At the r²SCAN+rVV10 with HSE06 band edges level, Se on Zn's site in MgZnSe2 (Pna21) shows a zero-phonon line energy E_ZPL for capture of a hole by the defect with charge -2 of 1.80 eV, a relaxation energy for hole capture in charge state -2 of 0.41 eV, an avg. phonon energy (h⁺ capture at q = -2) of 23 meV, a lower-bound Huang-Rhys factor for capture of a hole by the defect with charge -2 of 17.8, a classical activation energy for non-radiative capture of a hole by the defect with charge -2 of 1.19 eV and a peak photon energy emitted if hole capture by the -2 charge state is radiative of 1.39 eV.

According to DFT-PBEsol, monoclinic BiGaS₃ (P2₁/m) has a static dielectric constant of 17.9.

According to DFT-r2SCAN, Nb12RhSn3 (Pmmm) has a calculated fundamental gap including spin–orbit effects of 0.00 eV.

At the PET-MAD-S 1.6 (machine-learned potential) level, triclinic Ag₂CdSiSTe₃ (P1) (ordered P1 structure with 50% unlike-atom pairs) shows an atomic volume of 29.0 Å³ per atom.

According to r²SCAN+rVV10 shifted to the HSE06 gap, triclinic C₄H₁₀N₄Na₂O₇ (P-1) has a zero-frequency electronic refractive index of 1.65, an electronic contribution to the dielectric constant of 2.72, a real part of the complex refractive index at 589 nm of 1.69, an optical birefringence (λ → ∞) of 0.235, a birefringence Δn at 589 nm of 0.287 and an Abbe number V_d of 23.

In the lab, Al4SiC4 (P63mc) shows a bulk modulus of 182 GPa (powder, 295 K, energy-dispersive synchrotron X-ray diffraction to 6 GPa). At the r²SCAN+rVV10 level, hexagonal Al₄SiC₄ (P6₃mc) shows a B_0 of 181 GPa.

At the r²SCAN+rVV10 with HSE06 band edges level, interstitial hydrogen (Hᵢ) in tetragonal In₂Se₂S (I4₁md) (at the allowed chemical potentials that minimize its formation energy) shows a formation energy (charge +1, Fermi level at VBM) of -0.13 eV and a formation energy (charge -1, Fermi level at VBM) of 3.39 eV.

At the HSE06 with spin–orbit coupling level, rhombohedral Ag₃Bi₃TiS₈ (R-3m) shows an intrinsic electrical conductivity divided by the relaxation time at 600 K of 0.0016 ×10¹⁸ per Ω m s and an intrinsic electrical conductivity divided by the relaxation time at 900 K of 0.060 ×10¹⁸ per Ω m s.

At the r²SCAN+rVV10 level, MnFeTe4 (P2/m) shows a shortest Fe–Te distance of 2.65 Å and a shortest Mn–Te distance of 2.69 Å.

At the DFT-HSE06 level, cubic MoPdNi₄ (F-43m) shows a lowest optical phonon frequency at Γ (imaginary shown as negative) of 55.92 1/cm.

According to r²SCAN+rVV10, Ba3In2Sn3 (Cmcm) has a Wulff-averaged surface energy of 0.64 J/m2, an equilibrium crystal shape (ECS) flatness of 1.07, a degree of elongation of the equilibrium particle shape of 1.04, an equilibrium crystal shape (ECS) sphericity Ψ of 0.94 and a ΔE_f (5 nm particle) of -0.547 eV per atom.

According to DFT-r2SCAN, MgAg6Sn (P4/mmm) has a B_0 of 89 GPa.

At the r²SCAN+U level, orthorhombic Fe₂ScOsO₈ (Cmmm) shows a hole mass along the b-axis of 1.7 m_e, a hole effective mass along [100] of 2.3 m_e and an effective mass of holes in the c direction of 2.9 m_e.

According to r²SCAN+rVV10, tetragonal Ba₃Ag₂ (I4/mmm) has a B_0 of 20 GPa.

According to r²SCAN shifted to the HSE06 gap, cubic (NH₄)₂NaRh(NO₂)₆ (Fm-3) has an optical absorption edge at 10 μm⁻¹ (direct transitions only) of 5.00 eV, an absorption coefficient at 589 nm from direct transitions of 0.00 per μm and a theoretical maximum power conversion efficiency of a 0.5 μm thick solar cell from direct absorption of 0.0 %.

According to DFT-PBEsol, SrPdZn (Pnma) has an E_form of -0.53 eV per atom.

According to DFT-r2SCAN, BaEuInNbO6 (F-43m) has a VB effective density of states at 300 K of 3.5e+21 per cm³ and a separation of the two highest valence bands in the VBM spin channel of 0.00 eV.

Experimentally, unstrained CsMnBr3 (CsNiCl3 type, P63/mmc) has an ordered moment of 3.5 μB (for Mn, 4.5 K). According to HISS, hexagonal cesium manganese bromide (CsMnBr₃) (P6₃/mmc) (biaxially strained by -1% in the (0001) plane) (remark: not the ground state) has a maximum spin magnetic moment on a single atom of 4.654 Bohr magnetons.

At the DFT-HSE06 level, TlTiSbO6 (P312) shows a calculated direct band gap of 3.20 eV, a calculated fundamental gap including spin–orbit effects of 2.95 eV and a calculated minimum vertical band gap in the presence of SOC of 3.22 eV.

According to DFT-PBEsol, trigonal Sr₂CN₂F₂ (P-3m1) (-1% uniaxial strain parallel to [1-100]) has a calculated lowest direct bandgap of 3.781 eV.

At the DFT-HSE06 level, Ba3SrGe2Se8 (Pm) shows a calculated lowest direct bandgap of 2.492 eV.

According to SOGGA11, trigonal Co₂Pt (P-3m1) has a density of states N(E) averaged over approximately E_F ± 0.4 eV of 1.145 states/eV per atom, an electron spin polarization in an energy window around E_F of -61.79 % and a maximum spin magnetic moment on a single atom of 1.799 Bohr magnetons.

At the DFT-r2SCAN level, monoclinic Y₂Pd₅Au₅ (C2/m) shows an Au–Au nearest-neighbor distance of 2.80 Å, a shortest Pd–Au distance of 2.85 Å and a shortest Y–Pd distance of 2.85 Å.

According to r²SCAN+U, orthorhombic TlPuWO₆ (Imma) has a mean Bader atomic volume of thallium of 35.6 Å3, a mean Bader atomic volume of plutonium of 14.7 Å3, a mean Bader atomic volume of tungsten of 8.5 Å3 and a mean Bader atomic volume of oxygen of 15.5 Å3.